Calculated properties

orthorhombic Ag2Hg [Immm, orthorhombic] was studied in linear response in PBEsol, where its electron-phonon coupling parameter λ_el-ph equals 0.28.

rock-salt yttrium monosulfide [Fm-3m, cubic] was studied in DFT (PBE), where its atomic volume equals 21 Å³ per atom. Experimentally, it has a volume of 20.65 Å³/atom (diffraction).

Ga on the Si site (site 2 of 2) in trigonal Ge7Si [P3m1, trigonal] (1 out of 6) was studied in DFT (PBEsol), where its unit cell dimension a equals 3.986 Å, its cell length c equals 26.27 Å, its ⟨d_NN⟩ (dopant site, 4-fold coordination) equals 2.449 Å and its relative change in mean atomic volume equals 0.303 %.

Within DFT (PBEsol), B1 lanthanum monosulfide (pressure: 1.5 GPa) is found to have a unit cell dimension a of 5.774 Å, a crystal density of 5.898 g/cm³, a ⟨d_NN⟩ of 2.887 Å, a minimum first-shell coordination distance d_min of La of 2.887 Å, a distance from La to its farthest first-shell neighbor of 2.887 Å and a ΔV/V of -1.582 %. In the lab, LaS (cubic, Fm-3m) at ambient pressure shows a density of 5.75 g/cm³. In the lab, LaS (fcc, Fm-3m) at ambient pressure shows a = 5.852 Å.

Within r2SCAN meta-GGA, tetragonal CsNaBe2F6 [I4/mmm, tetragonal] is found to have a ΔE_f of -3.3 eV per atom.

Within r2SCAN+rVV10, monoclinic Cs3Cd2F7 [P21/m, monoclinic] is found to have a ΔE_f of -2.8 eV per atom.

A (010) slab of CaCl2-type platinum dioxide was studied in r2SCAN meta-GGA, where its surface energy equals 2.0 J m⁻².

Ca2PI [R-3m] (-0.8% biaxial strain in the (11-20) plane) was studied in DFT (PBEsol) (remark: doubtful), where its average electron effective mass equals 0.42 m_0.